crystal & space group & theory & volume per atom [Å³ per atom] & lab value \\
\hline
rock-salt cesium fluoride & Fm3̄m & r2SCAN+rVV10 & 26.3 & volume = 27.11 Å³/atom (diffraction) \\